Computed values

In4B3Sb3As4 in R3m by GGA-PBEsol -> ΔEf 0.3 eV per atom
Mn2RhIn in F-43m by r2SCAN meta-GGA (remark: not the ground state) -> wavenumber of the lowest-lying optical phonon at the Brillouin zone centre (negative if imaginary) 141.5 1/cm
KGaCl4 in Pnna by r2SCAN and r2SCAN+rVV10 -> highest longitudinal-optic (LO) polar mode frequency 397 1/cm
ordered Sn0.125Ge0.875 in P-43m by r2SCAN meta-GGA (remark: without LO-TO splitting) -> highest Γ-point phonon frequency 275 1/cm [observed: Sn0.125Ge0.875 (alloy, diamond cubic, biaxially strained, Fd-3m): highest zone-centre phonon 295 cm⁻¹ (film, 125 K, Raman spectroscopy)]
BaO (100) [Fm-3m]/CdTe (110) [F-43m] stack by r2SCAN+rVV10 with HSE06 band edges -> barrier height for holes going from BaO to CdTe -0.657 eV, barrier height for electrons going from CdTe to BaO 1.28 eV
LiSmO2 in P21/c by GW (G₀W₀@r2SCAN) (remark: 4f levels left out) -> calculated smallest direct band-gap energy Eg,dir 6.31 eV, quasiparticle residue at the top of the valence band 0.77, quasiparticle weight at the conduction band minimum 0.84
Cr2RuN in R3m by r2SCAN meta-GGA (remark: metallic, and in good metals electrons carry most of the heat) -> ratio of bulk modulus to shear modulus 1.53, P-wave velocity VP 6.92 km/s, shear-wave speed cs 4.09 km/s, mean sound velocity vm 4.54 km/s, Debye temperature θD 609 K, minimum lattice thermal conductivity κ_min 1.7 W/m-K
CaNi4SbAs2 in P4/mmm by r2SCAN meta-GGA -> EFG Vzz (Ca) -0.98 ×10²¹ V/m², (Vxx − Vyy)/Vzz at the Ca site 0.00, magnitude of CQ(Ca) 0.964 MHz, highest pure quadrupole resonance frequency of calcium 0.207 MHz, EFG Vzz (Ni) -2.68 ×10²¹ V/m², (Vxx − Vyy)/Vzz at the Ni site 0.24
Fe4RhPt in F-43m by r2SCAN meta-GGA -> nearest-neighbour Fe–Fe distance 2.38 Å, shortest Fe–Pt bond length 2.80 Å, shortest Fe–Rh bond length 2.80 Å
LiAlGe in F-43m by DFT-LDA -> bulk modulus B0 64 GPa
YMgZn17 in R3m by r2SCAN meta-GGA -> bulk modulus B0 87 GPa
Sc3Rh5Pd2P2 in I4/mmm by r2SCAN meta-GGA -> real dielectric function ε1(633 nm) 4.8, imaginary permittivity ε″ at 633 nm 23
BaSe2O6 in R3 by DFT-LDA (remark: doubtful) -> hole eff. mass (directional harmonic avg.) 1.635 m0
TlCd(NO2)3 in R3, Cd on the Tl site by r2SCAN with HSE06 band edges -> no. of unpaired electrons for defect charge +1 0.00, no. of unpaired electrons for defect charge 0 1, no. of unpaired electrons for defect charge -1 0.00
SrHfVO5 in C2/c by r2SCAN+U -> E_hull 66 meV/atom, volumetric mass density 5.82 g/cm3, E_form (SOC) -3.249 eV per atom
La2PbI2 in P-3m1, freestanding sheet, 1-layer slab by HLE17 (remark: doubtful) -> hole eff. mass (directional harmonic avg.) 1.541 m0
Cm6WO12 in R-3 by r2SCAN meta-GGA -> electron mass m* in the basal (ab) plane 8.7 m0, electron effective mass along c 6.3 m0
SnO2 (stannic oxide) in Ibam by r2SCAN meta-GGA -> wavenumber of the lowest-lying optical phonon at the Brillouin zone centre (negative if imaginary) -91.79 1/cm, mean electronic dielectric constant ε∞ 3.413, zero-frequency electronic refractive index (directional average) 1.847 [observed: SnO2 (P42/mnm): electronic permittivity 4.1 (approximate value); SnO2 (rutile, P42/mnm): refractive index 2.006]
InGaZnO4 in P2/m, Mg on Zn's site next to N on O's site, an ordered alloy by HSE06 hybrid DFT (remark: Mg_Zn–N_O(+4) has rearranged away from the named sites; Mg_Zn–N_O(+4) may not be converged) -> total magnetisation (charge state +4) 1 μB
AlGa3S4Te2 in Cm by WC -> ΔE_mix vs. I41md Ga2S2Te and I41md Al2S2Te 0.090 meV/atom
2H-tungsten(IV) selenide, Cr atom occupying a W lattice site, growth conditions most conducive to defect formation by r2SCAN+rVV10 with HSE06 band edges -> ΔEf(q = 0) with the Fermi energy at the VBM 0.87 eV, ΔEf(q = -1) with the Fermi energy at the VBM 1.88 eV, ΔEf(q = -2) with the Fermi energy at the VBM 3.51 eV
Mg2ZrPd in F-43m by r2SCAN meta-GGA -> orbital-resolved DOS at EF for Zr 4d (eV⁻¹ per Zr atom) 0.46, orbital-resolved DOS at EF for Pd 4d (eV⁻¹ per Pd atom) 0.036
Ba2CoSbO6 in I4/mmm by r2SCAN+U -> splitting between the top valence band and the next same-spin band 0.02 eV
Sr3Mg2Cu2As4 in P-3m1, C on As's site, site 2d at 1/3 2/3 0.61 by r2SCAN with HSE06 band edges -> ε(0/−) − Ev 0.02 eV, Ec − ε(0/−) 0.98 eV
Nb2MoPt in Fm-3m by HSE06 hybrid DFT (remark: doubtful: it includes the strain energy of another functional's geometry) -> ΔEf -0.3 eV per atom
SbAsTe3 in R3m by HSE06 hybrid DFT (remark: without spin-orbit coupling) -> calculated band-gap energy 0.4 eV
C14H12N2O4 in P-1 by HSE06+BSE -> binding energy E_bind of the lowest momentum-direct exciton 2.719 eV, lowest optically allowed excitonic transition energy 3.414 eV
Hg5Al2 in I4/mmm, pressure: 2.5 GPa by GGA-PBEsol -> reflectivity R(λ = 589 nm) 88.22 %, real refractive index (589 nm) 1.233, extinction coefficient at 589 nm 6.074, real refractive index (193 nm) 0.428, extinction coefficient at 193 nm 1.343
FeCoGe4 in I4/mcm by r2SCAN meta-GGA -> ΔEf 0.1 eV per atom
Zr5Ir6In in Immm by r2SCAN meta-GGA -> interband ε2 at 0.5 eV 33, interband ε2 at 0.75 eV 41, interband ε2 at 1 eV 33, interband ε2 at 1.25 eV 31, interband ε2 at 1.5 eV 30, interband ε2 at 2 eV 24
Y2ScAu3 in P4/mmm by r2SCAN meta-GGA -> L* value 67, redness (a*) 10, CIE 1976 b* coordinate 10, CIELAB chroma C* 14
Sc4RuCo in I422, pressure: 4 GPa by PET-OMat-S (machine-learned potential) -> isotropic shear modulus μ (Hill approximation) 23.58 GPa, Hill-averaged Young's modulus 65.56 GPa, elastic tensor component C11 138.5 GPa, elastic tensor component C12 95.15 GPa, elastic tensor component C13 64.86 GPa, elastic tensor component C33 170.4 GPa